DFT results

crystal & symmetry & case & theory & remark & result & observed \\
\hline
TiTaSbO6 & P-1 & - & r2SCAN meta-GGA & - & E_hull 8 meV/atom; E_coh per atom 6.30 eV atom⁻¹; density 6.71 g cm⁻³; ΔHf (incl. SOC) -2.710 eV atom⁻¹ & - \\
CaHf₂O₆Sr & Imm2 & - & HSE06+BSE & - & lowest direct exciton binding energy 0.527 eV; refractive index at λ = 589 nm from the Bethe–Salpeter equation 2.041 & - \\
amorphous aluminum barium silicon boron oxide (Ba/(Al+Ba+Si+B) = 0.25, Si/(Al+Ba+Si+B) = 0.16, B/(Al+Ba+Si+B) = 0.05) & - & - & r²SCAN+rVV10 & a learned potential made the glass & dielectric constant (electronic part) 2.68; static dielectric constant κ 9.11 & - \\
MnO₂Zn & P4̄m2 & - & HSE06 hybrid DFT & - & magnetic moment per atom 1.2 μB/atom & - \\
Ag₆Ga & R3̄m & - & r2SCAN meta-GGA & - & mean ε2 over 800–2500 nm (interband only, no Drude term) 25 & - \\
V & P6/mmm & - & DFT-LDA & - & volume per atom 13 Å3/atom & V (Im-3m): volume 13.78 Å³/atom (diffraction) \\
Al₇SnSr₂ & P4̄m2 & - & r2SCAN meta-GGA & - & ε′(633 nm) 2.4; Im(ε) at 633 nm 33 & - \\
F₆FrMnV & Imma & - & r²SCAN+U & - & formation energy -3.1 eV atom⁻¹ & - \\
Pt₂RhZn₆ & C2/m & - & r2SCAN meta-GGA & - & C11 227 GPa; C12 139 GPa; C13 88.8 GPa; C22 218 GPa; C23 106 GPa; C33 214 GPa & - \\
Se₄Te₂W₃ & C2/c & - & r²SCAN+rVV10 & - & compression modulus 45 GPa & - \\
AuPd₂Sb & Fm3̄m & - & r2SCAN meta-GGA & - & CIELAB lightness L* 79; redness (a*) -5; b* (CIELAB color) -2; CIELAB chroma C* 5 & - \\
CsAgFeCl6 & C2 & - & r²SCAN+U+rVV10 & - & E_hull 79 meV/atom; density 3.03 g cm⁻³ & - \\
Ga₂Nd & P6/mmm & (101̄1) facet, top layer Ga, then Nd & r2SCAN meta-GGA & - & direction-averaged surface stress (tensile positive) 0.8 N/m & - \\
Br₆GeNa₂Zn & R3 & - & r²SCAN+rVV10 & - & effective mass of electrons in the (001) plane 0.57 m_e; electron effective mass along the c axis 4.6 m_e & - \\
CTi & Cmmm & - & MS2 & - & density of states within about 0.2 eV of the Fermi energy 0.262 states/eV per atom; ⟨vF⟩ 5.326 10⁵ m/s & - \\
BeErRbSe₃ & Cmcm & - & r²SCAN+rVV10 & - & volume per atom 26 Å3/atom & - \\
La₂Se₅Sn & Pbam & - & r²SCAN+rVV10 & - & absorption cross section per unit volume of a small sphere in water from 400 to 700 nm 6.8 μm²/μm³; absorption cross section per unit volume of a small sphere in water from 700 to 1350 nm 3.3 μm²/μm³ & - \\
Na2PbHf2Te6 & C2/m & - & r²SCAN+rVV10 & - & 5p-projected electron count per Te site in the occupied bands 4.6; centroid of the occupied Te 5p PDOS (E_VBM = 0) -2.12 eV & - \\
NbRuAs & F-43m & - & GGA-PBEsol & - & static dielectric constant 36 & - \\
La8NSe4S3 & R-3m & - & r²SCAN+rVV10 & - & electric field gradient Vzz at N 0.19 ×10²¹ V/m²; (Vxx − Vyy)/Vzz at the N site 0.00; abs(CQ) for N 0.094 MHz; frequency of the uppermost N NQR line 0.070 MHz; electric field gradient Vzz at S 0.36 ×10²¹ V/m²; (Vxx − Vyy)/Vzz at the S site 0.57 & - \\
ScMgCu2 & P4/mmm & - & r2SCAN meta-GGA & - & formation energy -0.2 eV atom⁻¹ & - \\
FeAs₂ (010) (Pnnm)/CsS (011) (Immm) heterostructure & - & - & r²SCAN+rVV10 with HSE06 band edges & - & band offset VBM(FeAs₂) − VBM(CsS) -0.433 eV; band offset CBM(FeAs₂) − CBM(CsS) -1.81 eV & - \\
Ag₂Ba₄Pd & C2/m & - & r2SCAN meta-GGA & - & formation energy -0.3 eV atom⁻¹ & - \\
MgOZr₃ & Cmcm & - & r2SCAN meta-GGA & - & electric field gradient Vzz at Mg 2.05 ×10²¹ V/m²; (Vxx − Vyy)/Vzz at the Mg site 0.23; abs(CQ) for Mg 9.86 MHz; frequency of the uppermost Mg NQR line 2.93 MHz; electric field gradient Vzz at O 1.20 ×10²¹ V/m²; (Vxx − Vyy)/Vzz at the O site 0.48 & - \\
gamma-Ni & - & Mg_Ni, sublattice concentration 1/27 & HISS & doubtful: the cell isn't fully relaxed & density of states within about 0.4 eV of the Fermi energy 0.263 states/eV per atom; spin polarisation of the electronic states near the Fermi level -41.83 %; cell spin magnetic moment 22.38 μ_B; maximum site-projected spin moment 1.093 μ_B & - \\
TaAs (001) (I4₁md)/AuSn₄ (001) (Ccce) interface & - & - & r²SCAN+rVV10 & - & shortest nearest-neighbour distance across the interface 2.82 Å & - \\
D022 Ni₃V & I4/mmm & temperature: 300 K & r2SCAN meta-GGA & - & upper cut-off frequency enclosing 50% of the integrated spectral thermal conductivity κ(ω) 157 cm-1; upper cut-off frequency enclosing 90% of the integrated spectral thermal conductivity κ(ω) 228 cm-1 & - \\
monolayer PbI₂ supported on Ag (100) & - & - & r²SCAN+rVV10 & - & unrelaxed interfacial cleavage energy 0.399 J m-2; sheet-to-surface distance 2.957 Å; WF of the contact 4.310 eV; VL shift on addition of the two-dimensional layer -0.456 eV & - \\
In₅Ru₂Y₄ & P2/m & - & r2SCAN meta-GGA & - & orbital-resolved DOS at EF for Y 4d (eV⁻¹ per Y atom) 0.55; orbital-resolved DOS at EF for Ru 4d (eV⁻¹ per Ru atom) 0.94; orbital-resolved DOS at EF for In 5s (eV⁻¹ per In atom) 0.049; orbital-resolved DOS at EF for In 5p (eV⁻¹ per In atom) 0.48 & - \\
Ca2Au4InGe3 & P-4m2 & - & r2SCAN meta-GGA & - & 4s-projected electron count per Ge site in the occupied bands 1.6; EF-referenced center of mass of the occupied Ge 4s partial DOS -8.68 eV; 4p-projected electron count per Ge site in the occupied bands 3.3; EF-referenced center of mass of the occupied Ge 4p partial DOS -3.33 eV & - \\
GaO₉V₃ & C2/c & - & HSE06 hybrid DFT & - & theoretical energy band gap 4.0 eV & - \\
YGaGe2 & P4/mmm & - & HSE06 hybrid DFT & - & volume per atom 20 Å3/atom & - \\